Crystal	Symmetry	Case	Functional	Remark	Result	experimental value
tetragonal TlInSe2	I4/mcm	-	HSE06	-	theoretical band gap 1.10 eV	band gap = 1.12 eV (thermal gap from electrical transport)
CoRu4Ga5	P4/mmm	-	r2SCAN	-	states at the Fermi level per eV per atom of its element (Co 3d) 0.72; states at the Fermi level per eV per atom of its element (Ru 4d) 1.55; states at the Fermi level per eV per atom of its element (Ga 4s) 0.008; states at the Fermi level per eV per atom of its element (Ga 4p) 0.13	-
ScRh on BP(110)	-	-	r2SCAN with HSE06 band edges	this method failed its lab check	electron barrier 1.05 eV; hole barrier 0.89 eV	-
CMoTi	P31m, #157	-	PET-OMat-S (machine-learned potential)	-	volume 12.6 Å³ per atom	-
BaMgPt2Si2	P-3m1	-	r2SCAN	-	quadrupole coupling size (Mg) 4.53 MHz; highest NQR line (Mg) 1.36 MHz; field gradient Vzz (Si) 3.32 ×10²¹ V/m²; field gradient's asymmetry (Si) 0.00	-
orthorhombic inverse perovskite Ca3OSi	Pnma, #62	(100) face, terminated by Ca over CaSiO	r2SCAN	The ionisation energy lies outside the usual range, so it may be wrong	empty surface states below conduction bottom 0.18 eV; tensile surface stress averaged over directions 0.7 N/m	-
Fe3Zn	Pm-3m, #221	-	PBEsol	-	lowest optical phonon at the zone centre (negative if imaginary) 204.3 cm⁻¹	-
Al2Cr3CuSe8	R3m, #160	-	r2SCAN	-	quadrupole coupling size (Cr) 2.30 MHz; highest NQR line (Cr) 1.32 MHz	-